DFT results

Crystal & Symmetry & System & Method & Average volume per atom [A^3/atom] & experiment \\
\hline
InMgP & P3m1 & - & r²SCAN & 22.5 & - \\
Pt2Pd7Ca2Sr & R-3m & - & r²SCAN & 18.6 & - \\
TmTlLiCl5 & C2/c & - & r2SCAN+rVV10 & 27.6 & - \\
V2MoRu & P4/mmm & - & r²SCAN & 13.8 & - \\
CuGd2RbTe4 & Cmcm & - & r2SCAN+rVV10 & 32.3 & - \\
scheelite-type calcium molybdate & I4_1/a & - & r2SCAN+SOC & 13.0 & volume = 12.99 Å³/atom (298 K, diffraction) \\
RhPdSrGe2 & I-4m2 & - & MS-B86bl & 19.6 & - \\
Ba2PdZnAl6 & R-3m & - & r²SCAN & 23.5 & - \\
AlMnLi2S4 & P2/m & - & r²SCAN & 16.1 & - \\
Ca3Pd2Ag & Cmmm & - & r²SCAN & 22.6 & - \\
W5Ti2 & Fmmm & - & PET-OMat-S (machine-learned potential) & 16.2 & - \\
UBi2Rb2Se6 & C2/m & - & r2SCAN+rVV10 & 33.8 & - \\
Mg4La4N4SO3 & Cm & +4.5% biaxial strain in the (001) plane & GGA-PBEsol & 17.5 & - \\
AlPtMg & P-62m & - & r²SCAN & 16.8 & - \\
Ir3Fe2 & I4/mmm & - & r²SCAN & 13.4 & - \\
tetragonal zircon BiVO4 & I41/amd & +1.6% biaxial strain in the (100) plane & GGA-PBEsol & 14.6 & unstrained BiVO4 (I41/amd): volume = 14.63 Å³/atom (diffraction) \\